Crystal; Space group; Method; Result; experiment
rhombohedral B₄C; -; revPBE+D3; "elastic constant C33 530 GPa; elastic constant C44 145 GPa; elastic constant C66 194 GPa"; -
Sc₂Co₃Ir; R3̄m; DFT-r2SCAN; "elastic constant C33 314.0 GPa; elastic constant C44 81.67 GPa; Poisson's ratio (Voigt–Reuss–Hill average) 0.317; polycrystalline longitudinal sound velocity 5.718 km s⁻¹; polycrystalline transverse sound velocity 2.960 km s⁻¹; elastic Debye temperature θD 410.4 K"; -
fluorite CdF₂; Fm3̄m; AM05; "elastic constant C33 176 GPa; elastic constant C44 18.3 GPa; elastic constant C66 18.3 GPa"; C44 = 21.7 GPa (fluorite, single crystal, 300 K, ultrasonic)
rock-salt CsF; -; SCAN; "elastic constant C33 54.7 GPa; elastic constant C44 7.4 GPa; elastic constant C66 7.4 GPa"; C44 = 8 GPa (rocksalt, 298 K, room-temperature data)
YTiIr₂Al; I4̄m2; DFT-PBEsol; "elastic constant C33 242.6 GPa; elastic constant C44 19.93 GPa; Poisson's ratio (Voigt–Reuss–Hill average) 0.416; polycrystalline longitudinal sound velocity 4.370 km s⁻¹; polycrystalline transverse sound velocity 1.660 km s⁻¹; elastic Debye temperature θD 213.6 K"; -
rhombohedral LiNbO₃; R3c; AM05; "elastic constant C33 225 GPa; elastic constant C44 52.6 GPa; elastic constant C66 66.7 GPa"; C33 = 245 GPa (trigonal, single crystal, 298 K), C44 = 60 GPa (single crystal), C66 = 72.8 GPa (single crystal, congruent composition)
strontianite (SrCO3); Pnma; DFT-HSE06; "elastic constant C33 104 GPa; elastic constant C44 35.5 GPa; elastic constant C66 25.3 GPa"; -
chalcopyrite CuGaTe₂; -; B3LYP; "elastic constant C33 66.7 GPa; elastic constant C44 34.1 GPa; elastic constant C66 33.6 GPa"; -
CuInTe₂; I4̄2d; MS2; "elastic constant C33 67.5 GPa; elastic constant C44 29.1 GPa; elastic constant C66 29.6 GPa"; -
Y₂CN₂O₂; P6₃/mmc; DFT-PBEsol; "elastic constant C33 245.4 GPa; elastic constant C44 9.91 GPa; Poisson's ratio (Voigt–Reuss–Hill average) 0.397"; -
Cu6Sn5; C2/c; r²SCANh; "elastic constant C33 157 GPa; elastic constant C44 45.7 GPa; elastic constant C66 47.7 GPa"; -
Pb₅Ge₃O₁₁; P3; RPBE; "elastic constant C33 44.2 GPa; elastic constant C44 13.4 GPa; elastic constant C66 16.0 GPa"; C33 = 94.2 GPa (298 K, ultrasonic), C44 = 22.3 GPa (298 K, ultrasonic), C66 = 21.1 GPa (298 K, ultrasonic)
Nb₇Au; P4/mmm; DFT-PBEsol; "elastic constant C33 281.2 GPa; elastic constant C44 50.03 GPa; Poisson's ratio (Voigt–Reuss–Hill average) 0.384; polycrystalline longitudinal sound velocity 5.017 km s⁻¹; polycrystalline transverse sound velocity 2.180 km s⁻¹; elastic Debye temperature θD 282.7 K"; -
rock-salt RbBr; -; DFT (LDA); "elastic constant C33 46.1 GPa; elastic constant C44 3.8 GPa; elastic constant C66 3.8 GPa"; C44 = 3.82 GPa
Sc₄AgNi₂Mg; R3̄m; DFT-PBEsol; "elastic constant C33 119.6 GPa; elastic constant C44 23.76 GPa; Poisson's ratio (Voigt–Reuss–Hill average) 0.366; polycrystalline longitudinal sound velocity 4.979 km s⁻¹; polycrystalline transverse sound velocity 2.290 km s⁻¹; elastic Debye temperature θD 294.3 K"; -
NbWSi2C4; P3m1; DFT-PBEsol; "elastic constant C33 467.7 GPa; elastic constant C44 13.41 GPa; Poisson's ratio (Voigt–Reuss–Hill average) 0.387"; -
jadarite (NaLiHSiB₃O₈); -; r²SCANh; "elastic constant C33 133 GPa; elastic constant C44 34.2 GPa; elastic constant C66 30.3 GPa"; -
Y₄Ru₃In; P4/mmm; DFT-PBEsol; "elastic constant C33 146.9 GPa; elastic constant C44 42.17 GPa; Poisson's ratio (Voigt–Reuss–Hill average) 0.329; polycrystalline longitudinal sound velocity 4.547 km s⁻¹; polycrystalline transverse sound velocity 2.296 km s⁻¹; elastic Debye temperature θD 280.1 K"; -
α-cristobalite SiO₂; -; DFT-r2SCAN; "elastic constant C33 45.73 GPa; elastic constant C44 75.96 GPa; Poisson's ratio (Voigt–Reuss–Hill average) -0.244; polycrystalline longitudinal sound velocity 5.527 km s⁻¹; polycrystalline transverse sound velocity 4.274 km s⁻¹; elastic Debye temperature θD 558.8 K"; "C33 = 42.4 GPa (single crystal, Brillouin scattering), C44 = 67.2 GPa (single crystal, Brillouin scattering), Poisson's ratio = -0.16 (α-cristobalite, average over directions), Debye temperature = 475 K (cristobalite, low-temperature limit); SiO2 (amorphous): transverse speed of sound = 3764 m/s (293 K); SiO2 (α-quartz, P3121): longitudinal speed of sound = 6030 m/s, or 6.03 km/s (isotropic average, natural mineral)"
cubic TlMnCl₃; -; DFT-HSE06; "elastic constant C33 60.6 GPa; elastic constant C44 16.2 GPa; elastic constant C66 16.2 GPa"; -
BiCuOSe; P4/nmm; r²SCANh; "elastic constant C33 112 GPa; elastic constant C44 28.2 GPa; elastic constant C66 47.2 GPa"; -
RuPt₃Al₄; P4/mmm; HSE12s; "elastic constant C33 273.9 GPa; elastic constant C44 97.20 GPa; Poisson's ratio (Voigt–Reuss–Hill average) 0.317; polycrystalline longitudinal sound velocity 5.304 km s⁻¹; polycrystalline transverse sound velocity 2.743 km s⁻¹; elastic Debye temperature θD 380.6 K"; -
MgLa2TlN; P4/mmm; DFT-r2SCAN; "elastic constant C33 98.28 GPa; elastic constant C44 61.76 GPa; Poisson's ratio (Voigt–Reuss–Hill average) 0.241; polycrystalline longitudinal sound velocity 4.297 km s⁻¹; polycrystalline transverse sound velocity 2.510 km s⁻¹; elastic Debye temperature θD 287.7 K"; -
chalcopyrite CuAlS₂; -; DFT-PBE; "elastic constant C33 113 GPa; elastic constant C44 48.6 GPa; elastic constant C66 47.9 GPa"; -
ZrScZn₄; P6₃mc; DFT-r2SCAN; "elastic constant C33 186.2 GPa; elastic constant C44 61.12 GPa; Poisson's ratio (Voigt–Reuss–Hill average) 0.252; polycrystalline longitudinal sound velocity 5.244 km s⁻¹; polycrystalline transverse sound velocity 3.019 km s⁻¹; elastic Debye temperature θD 392.3 K"; -
A15 Mo₃Si; -; DFT-PBE; "elastic constant C33 466 GPa; elastic constant C44 111 GPa; elastic constant C66 111 GPa"; C44 = 130 GPa (single crystal, nanoindentation)
Pt3Zn4; R-3m; DFT-PBEsol; "elastic constant C33 219.4 GPa; elastic constant C44 20.76 GPa; Poisson's ratio (Voigt–Reuss–Hill average) 0.397; polycrystalline longitudinal sound velocity 3.946 km s⁻¹; polycrystalline transverse sound velocity 1.631 km s⁻¹; elastic Debye temperature θD 222.2 K"; -
Al₂PBi; I4̄2d; DFT-PBEsol; "elastic constant C33 89.44 GPa; elastic constant C44 43.51 GPa; Poisson's ratio (Voigt–Reuss–Hill average) 0.276; polycrystalline longitudinal sound velocity 4.688 km s⁻¹; polycrystalline transverse sound velocity 2.606 km s⁻¹; elastic Debye temperature θD 294.0 K"; -
B2 LaAg; -; DFT-HSE06; "elastic constant C33 74.5 GPa; elastic constant C44 24.5 GPa; elastic constant C66 24.5 GPa"; C44 = 20.9 GPa (270 K, elastic constant measurement)
hcp Ho; -; revPBE; "elastic constant C33 82.7 GPa; elastic constant C44 26.8 GPa; elastic constant C66 27.5 GPa"; C33 = 81.1 GPa (hcp, 300 K), C44 = 25.7 GPa (hcp, single crystal, 300 K)
alpha-CuInSe₂; -; HSEsol; "elastic constant C33 85.9 GPa; elastic constant C44 35.2 GPa; elastic constant C66 34.6 GPa"; -
hcp Er; -; vdW-DF2; "elastic constant C33 86.7 GPa; elastic constant C44 26.4 GPa; elastic constant C66 27.2 GPa"; C33 = 84.45 GPa (hcp, 300 K), C44 = 28.1 GPa (hcp, single crystal, 298 K)